DFT results

tetragonal Cd1 Cu2 S4 Si1 (space group I-42m, #121), T = 300 K
functional: DFT-r2SCAN
phonon frequency below which 50% of the heat is carried for a grain size of 100 nm: 43 1/cm
phonon frequency below which 90% of the heat is carried for a grain size of 100 nm: 82 1/cm

monoclinic aluminum oxide (space group Cm, #8)
functional: DFT-HSE06
theoretical E_g^dir: 5.43 eV
observed: Al2O3 (α, R-3c): band gap 8.7 eV (single crystal)

orthorhombic Ge1 S5 Sc7 (space group Cmcm, #63)
functional: DFT-r2SCAN
worst-axis ρ_0λ: 34.1 ×10⁻¹⁶ Ω m²

rhombohedral H1 Sb1 Si1 (space group R3m, #160)
functional: rev-vdW-DF2
conduction-band effective mass: 0.29 m_e

trigonal O6 Sb1 Sr1 Te1 (space group P-31c, #163)
functional: DFT-r2SCAN
magnitude of the O quadrupole coupling constant: 5.86 MHz
highest pure quadrupole resonance frequency of oxygen: 1.59 MHz

orthorhombic In3 La2 Sn1 (space group Pmm2, #25)
functional: DFT-r2SCAN
ε_2 at 3 eV excluding the intraband (Drude) term: 16
ε_2 at 5 eV excluding the intraband (Drude) term: 8.3

monoclinic Al1 Cu5 (space group C2/m, #12)
functional: DFT-r2SCAN
bulk modulus B: 155 GPa

Sc4Pd5Au (space group C2/m)
functional: DFT-r2SCAN
worst-axis ρ_0λ: 18.9 ×10⁻¹⁶ Ω m²

orthorhombic C3 Hf1 Ta1 V1 (space group Imm2, #44)
functional: DFT-PBEsol
aggregate compressional wave velocity V_P: 7.049 km/s
polycrystalline shear wave velocity: 4.252 km/s
Debye temperature derived from elastic moduli: 635.7 K

Cm B4C(010) on Fd-3m Si(111)
functional: r2SCAN+rVV10
shortest distance across the interface: 1.91 Å

Eu3GaO6 (space group Cmc21)
functional: DFT-r2SCAN
second-order elastic constant C44: 54.9 GPa
second-order elastic constant C55: 48.8 GPa
second-order elastic constant C66: 44.5 GPa

tetragonal Ge1 Ni3 Pt3 Si2 (space group I-4m2, #119), at a pressure of 6 GPa
functional: DFT-PBEsol
theoretical VBM–CBM gap: 0.00 eV

rhombohedral Al1 As1 Ga1 Sb1 (space group R3m, #160), -3% (0001) biaxial strain, out-of-plane dimension fixed
functional: MGGAC
theoretical smallest direct gap: 0.907 eV

orthorhombic Ni1 Ru2 Sc3 (space group Cmmm, #65)
functional: DFT-PBEsol
lowest Γ-point phonon frequency excluding acoustic modes (imaginary reported as negative): 120.3 1/cm
electron-phonon mass enhancement parameter λ: 0.148
electron mean free path λ (300 K): 19.34 nm

monoclinic Li5 O5 Ta1 (space group C2/m, #12)
functional: DFT-r2SCAN
net spin moment: 0.00 Bohr magnetons per atom

monoclinic Al2 Ca1 Ge1 O6 (space group P2_1/c, #14)
functional: DFT-r2SCAN
net spin moment: 0.00 Bohr magnetons per atom

hexagonal C2 Pd1 Ti3 (space group P6_3/mmc, #194)
functional: DFT-r2SCAN
remark: metallic, and in good metals electrons carry most of the heat
Pugh ratio (K/G): 2.51
P-wave velocity V_P: 6.96 km/s
shear-wave speed c_s: 3.55 km/s
v_m: 3.98 km/s
Debye temperature: 515 K
κ_ph,min: 1.5 W m-1 K-1

CuVO4 (space group Imma), holes
functional: HSE06 + spin-orbit coupling
Seebeck coefficient S at T = 300 K and doping concentration 1e+18 cm⁻³: 607 μV/K
Seebeck coefficient S at T = 300 K and doping concentration 1e+19 cm⁻³: 409 μV/K
Seebeck coefficient S at T = 300 K and doping concentration 1e+20 cm⁻³: 219 μV/K
Seebeck coefficient S at T = 300 K and doping concentration 1e+21 cm⁻³: 78 μV/K

hexagonal Al4 La1 Mg1 (space group P6/mmm, #191)
functional: DFT-r2SCAN
cell volume per atom: 21.3 Å3/atom

monoclinic Co1 O6 Sr2 Ta1 (space group C2/m, #12)
functional: r2SCAN+U
cell volume per atom: 11.7 Å3/atom

a-InGaZnO4, Re replacing Ga, site average, E_F = 0 at the VBM, chemical potentials from hcp Re and alpha-Ga
functional: DFT-r2SCAN
remark: the same calculation in HSE06 failed its lab check; a learned potential made the glass
E_f (q = +3): -1.33 eV
E_f (q = +2): -0.28 eV
E_f (q = +1): 1.46 eV
E_f (q = 0): 3.81 eV

cubic niobium mononitride (space group Fm-3m, #225)
functional: DFT-PBE
formation energy from the elements: -0.96 eV per atom
observed: NbN (phase not stated): formation enthalpy -236.4 kJ/mol (298.15 K)

orthorhombic C2 Cl3 Gd4 (space group Pnma, #62)
functional: DFT-r2SCAN
number of electrons in occupied 3p states per Cl atom: 5.4
barycentre of the filled part of the Cl 3p band referenced to the Fermi energy: -6.04 eV

L21 Mn2VGa
functional: DFT-PBEsol
length of lattice vector a: 5.736 Å
observed: a = 5.914 Å (polycrystal, powder XRD)